1. M'-LuTaO₄ (P2/c, No. 13): r2SCAN mean linear thermal expansion coefficient at 300 K 9.700 10⁻⁶/K, mean Grüneisen parameter at 300 K 1.476, heat capacity at constant pressure at 300 K 114.78 J/(mol K), entropy at 298.15 K 119.64 J/(mol K)
2. HfSiO₄ (I4₁/amd, No. 141): r2SCAN mean linear thermal expansion coefficient at 300 K 2.879 10⁻⁶/K, mean Grüneisen parameter at 300 K 0.812, heat capacity at constant pressure at 300 K 99.42 J/(mol K), entropy at 298.15 K 88.38 J/(mol K) [expt.: linear thermal expansion coefficient = 3.6 10⁻⁶/K (298 to 1573 K, XRD)]
3. HfZrO4 (I41/a): PBEsol mean linear thermal expansion coefficient at 300 K 11.67 10⁻⁶/K, mean Grüneisen parameter at 300 K 2.347, heat capacity at constant pressure at 300 K 116.46 J/(mol K), entropy at 298.15 K 118.08 J/(mol K)
4. CuAu₃In₈ (Pm3̄m, No. 221): PET-OMAD-S (machine-learned potential) mean linear thermal expansion coefficient at 300 K 20.15 10⁻⁶/K, mean Grüneisen parameter at 300 K 2.273, heat capacity at constant pressure at 300 K 305.0 J/(mol K), entropy at 298.15 K 552.1 J/(mol K)
5. cubic AlAs, under 3 GPa pressure: PBEsol mean linear thermal expansion coefficient at 300 K 2.339 10⁻⁶/K, mean Grüneisen parameter at 300 K 0.362, heat capacity at constant pressure at 300 K 43.70 J/(mol K), entropy at 298.15 K 54.74 J/(mol K) [expt.: AlAs (F-43m) at ambient pressure: Grüneisen parameter = 0.66 (high-temperature value, thermal expansion), heat capacity = 45.8 J/(mol K) (300 K); AlAs (cubic, F-43m) at ambient pressure: standard entropy = 60.2 J/(mol K) (298 K); AlAs (sphalerite, F-43m) at ambient pressure: linear thermal expansion coefficient = 5.2 10⁻⁶/K (300 to 1100 K, mean, from lattice parameter data)]
6. beta-GaN, under 12 GPa pressure: r2SCAN mean linear thermal expansion coefficient at 300 K 2.397 10⁻⁶/K, mean Grüneisen parameter at 300 K 0.685, heat capacity at constant pressure at 300 K 33.66 J/(mol K), entropy at 298.15 K 30.58 J/(mol K) [expt.: GaN (P63mc) at ambient pressure: heat capacity = 36 J/(mol K), standard entropy = 36.5 J/(mol K) (powder, 298 K, heat-capacity calorimetry); GaN (hexagonal, P63mc) at ambient pressure: linear thermal expansion coefficient = 5.59 10⁻⁶/K (used for in-plane mismatch)]
7. B1 BaTe: PET-OMAD-S (machine-learned potential) mean linear thermal expansion coefficient at 300 K 17.64 10⁻⁶/K, mean Grüneisen parameter at 300 K 1.637, heat capacity at constant pressure at 300 K 50.54 J/(mol K), entropy at 298.15 K 101.88 J/(mol K) [expt.: standard entropy = 99.6 J/(mol K) (298 K)]
8. PdPt₃Al₈ (Pm3̄m, No. 221): PBEsol mean linear thermal expansion coefficient at 300 K 8.413 10⁻⁶/K, mean Grüneisen parameter at 300 K 1.523, heat capacity at constant pressure at 300 K 278.8 J/(mol K), entropy at 298.15 K 349.7 J/(mol K)
9. Cu2InBSe4 (I-4): PET-OMAD-S (machine-learned potential) mean linear thermal expansion coefficient at 300 K 8.316 10⁻⁶/K, mean Grüneisen parameter at 300 K 0.986, heat capacity at constant pressure at 300 K 182.96 J/(mol K), entropy at 298.15 K 272.56 J/(mol K)
10. chalcopyrite CuInSe2 (I-42d): PBEsol mean linear thermal expansion coefficient at 300 K 6.584 10⁻⁶/K, mean Grüneisen parameter at 300 K 0.759, heat capacity at constant pressure at 300 K 95.96 J/(mol K), entropy at 298.15 K 158.72 J/(mol K) [expt.: linear thermal expansion coefficient = 6.6 10⁻⁶/K (chalcopyrite, 300 K), standard entropy = 163 J/(mol K) (298 K, EMF)]
11. rock-salt ZnO (Fm3̄m, No. 225): PET-OMAD-S (machine-learned potential) mean linear thermal expansion coefficient at 300 K 17.94 10⁻⁶/K, mean Grüneisen parameter at 300 K 2.581, heat capacity at constant pressure at 300 K 45.04 J/(mol K), entropy at 298.15 K 48.50 J/(mol K) [expt.: ZnO (Fm-3m): linear thermal expansion coefficient = 15.9 10⁻⁶/K (nanostructure, 298 K, X-ray powder diffraction); ZnO (P63mc): Grüneisen parameter = 0.64 (298 K), standard entropy = 43.64 J/(mol K) (single crystal, 298.15 K, calorimetry); ZnO (hexagonal, P63mc): heat capacity = 40.2 J/(mol K) (single crystal)]
12. Sr5Mg3Ge4 (P-43m): PET-OMAD-S (machine-learned potential) mean linear thermal expansion coefficient at 300 K 20.00 10⁻⁶/K, mean Grüneisen parameter at 300 K 1.516, heat capacity at constant pressure at 300 K 297.7 J/(mol K), entropy at 298.15 K 487.8 J/(mol K)
13. Ni₃PtSi₈ (Pm3̄m, No. 221): PBEsol mean linear thermal expansion coefficient at 300 K 9.861 10⁻⁶/K, mean Grüneisen parameter at 300 K 1.751, heat capacity at constant pressure at 300 K 266.8 J/(mol K), entropy at 298.15 K 280.7 J/(mol K)
14. alpha-Ti (P6₃/mmc, No. 194): PBEsol mean linear thermal expansion coefficient at 300 K 7.476 10⁻⁶/K, mean Grüneisen parameter at 300 K 1.112, heat capacity at constant pressure at 300 K 24.31 J/(mol K), entropy at 298.15 K 31.74 J/(mol K) [expt.: linear thermal expansion coefficient = 8.5 10⁻⁶/K (hexagonal), Grüneisen parameter = 1.18, heat capacity = 24.9 J/(mol K) (hcp, 293 K), standard entropy = 30.63 J/(mol K) (α, 298 K)]
15. VCr (Pm3̄m, No. 221): PET-OMAD-S (machine-learned potential) mean linear thermal expansion coefficient at 300 K 8.816 10⁻⁶/K, mean Grüneisen parameter at 300 K 1.766, heat capacity at constant pressure at 300 K 45.56 J/(mol K), entropy at 298.15 K 49.42 J/(mol K)
16. PdTe2 (P-3m1): PET-OMAD-S (machine-learned potential) mean linear thermal expansion coefficient at 300 K 14.09 10⁻⁶/K, mean Grüneisen parameter at 300 K 1.867, heat capacity at constant pressure at 300 K 74.37 J/(mol K), entropy at 298.15 K 125.88 J/(mol K) [expt.: linear thermal expansion coefficient = 30 10⁻⁶/K (Cd(OH)2 (C6) type, along c, 293 to 557 K, high-temperature X-ray diffraction), heat capacity = 18.31 cal/(mol K) (298 K), standard entropy = 30.25 cal/(mol K) (298 K)]
17. theta-Al₂O₃: r2SCAN mean linear thermal expansion coefficient at 300 K 4.048 10⁻⁶/K, mean Grüneisen parameter at 300 K 0.897, heat capacity at constant pressure at 300 K 78.90 J/(mol K), entropy at 298.15 K 56.00 J/(mol K) [expt.: Al2O3 (alpha, R-3c): standard entropy = 50.92 J/(mol K) (298.15 K); Al2O3 (alumina): linear thermal expansion coefficient = 8.8 10⁻⁶/K (ceramic); Al2O3 (phase not stated): Grüneisen parameter = 1.3, heat capacity = 79.04 J/(mol K) (298 K)]
18. defect chalcopyrite HgIn₂Se₄: PBEsol mean linear thermal expansion coefficient at 300 K 8.993 10⁻⁶/K, mean Grüneisen parameter at 300 K 0.557, heat capacity at constant pressure at 300 K 169.12 J/(mol K), entropy at 298.15 K 305.06 J/(mol K)
19. GaBN2 (P-4m2): PET-OMAD-S (machine-learned potential) mean linear thermal expansion coefficient at 300 K 3.627 10⁻⁶/K, mean Grüneisen parameter at 300 K 0.990, heat capacity at constant pressure at 300 K 57.08 J/(mol K), entropy at 298.15 K 40.80 J/(mol K)
20. Ti₄Ni₃PtGe₄ (P4̄3m, No. 215): PBEsol mean linear thermal expansion coefficient at 300 K 7.769 10⁻⁶/K, mean Grüneisen parameter at 300 K 1.526, heat capacity at constant pressure at 300 K 275.4 J/(mol K), entropy at 298.15 K 322.6 J/(mol K)
21. Mo₃Ir (Pm3̄n, No. 223): r2SCAN mean linear thermal expansion coefficient at 300 K 7.233 10⁻⁶/K, mean Grüneisen parameter at 300 K 2.477, heat capacity at constant pressure at 300 K 99.36 J/(mol K), entropy at 298.15 K 143.72 J/(mol K)
22. In₄BiP₃ (P4̄3m, No. 215): PBEsol mean linear thermal expansion coefficient at 300 K 4.912 10⁻⁶/K, mean Grüneisen parameter at 300 K 0.598, heat capacity at constant pressure at 300 K 186.56 J/(mol K), entropy at 298.15 K 298.00 J/(mol K)
23. ordered PdAl₀.₅In₁.₅ (Pn3̄m, No. 224): r2SCAN mean linear thermal expansion coefficient at 300 K 13.61 10⁻⁶/K, mean Grüneisen parameter at 300 K 2.023, heat capacity at constant pressure at 300 K 74.76 J/(mol K), entropy at 298.15 K 120.15 J/(mol K)
24. chalcopyrite MgSnP₂: r2SCAN mean linear thermal expansion coefficient at 300 K 4.021 10⁻⁶/K, mean Grüneisen parameter at 300 K 0.520, heat capacity at constant pressure at 300 K 88.52 J/(mol K), entropy at 298.15 K 111.28 J/(mol K)
25. zinc-blende Si₀.₅Ge₀.₅, under 4.5 GPa pressure: PBEsol mean linear thermal expansion coefficient at 300 K 2.480 10⁻⁶/K, mean Grüneisen parameter at 300 K 0.430, heat capacity at constant pressure at 300 K 21.22 J/(mol K), entropy at 298.15 K 25.08 J/(mol K)
26. B2 RuGa: PET-OMAD-S (machine-learned potential) mean linear thermal expansion coefficient at 300 K 10.59 10⁻⁶/K, mean Grüneisen parameter at 300 K 2.241, heat capacity at constant pressure at 300 K 48.04 J/(mol K), entropy at 298.15 K 64.54 J/(mol K)
27. Sc4Pt4BiSb3 (P-43m): r2SCAN mean linear thermal expansion coefficient at 300 K 8.862 10⁻⁶/K, mean Grüneisen parameter at 300 K 1.772, heat capacity at constant pressure at 300 K 288.0 J/(mol K), entropy at 298.15 K 425.8 J/(mol K)
28. CdAs₂ (I4₁22, No. 98): PBEsol mean linear thermal expansion coefficient at 300 K 7.692 10⁻⁶/K, mean Grüneisen parameter at 300 K 0.631, heat capacity at constant pressure at 300 K 71.73 J/(mol K), entropy at 298.15 K 119.34 J/(mol K)
29. zinc-blende InSb: r2SCAN mean linear thermal expansion coefficient at 300 K 5.991 10⁻⁶/K, mean Grüneisen parameter at 300 K 0.687, heat capacity at constant pressure at 300 K 48.52 J/(mol K), entropy at 298.15 K 87.24 J/(mol K) [expt.: linear thermal expansion coefficient = 5.37 10⁻⁶/K (295 K), Grüneisen parameter = 0.56 (high-temperature value, thermal expansion), heat capacity = 11.82 cal/(mol K) (298 K), standard entropy = 86.2 J/(mol K) (298.15 K)]
30. SiSeS (I2₁2₁2₁, No. 24): PBEsol mean linear thermal expansion coefficient at 300 K 10.80 10⁻⁶/K, mean Grüneisen parameter at 300 K 0.504, heat capacity at constant pressure at 300 K 64.50 J/(mol K), entropy at 298.15 K 85.65 J/(mol K)
31. chalcopyrite CuAlSe2 (I-42d): r2SCAN mean linear thermal expansion coefficient at 300 K 7.944 10⁻⁶/K, mean Grüneisen parameter at 300 K 0.986, heat capacity at constant pressure at 300 K 92.32 J/(mol K), entropy at 298.15 K 133.00 J/(mol K)
32. InBi (F4̄3m, No. 216): PET-OMAD-S (machine-learned potential) mean linear thermal expansion coefficient at 300 K 6.776 10⁻⁶/K, mean Grüneisen parameter at 300 K 0.667, heat capacity at constant pressure at 300 K 49.10 J/(mol K), entropy at 298.15 K 103.10 J/(mol K) [expt.: InBi (P4/nmm): linear thermal expansion coefficient = 60 10⁻⁶/K (along a, 300 K); InBi (B10 tetragonal, P4/nmm): Grüneisen parameter = 0.6 (298 K, approximate value)]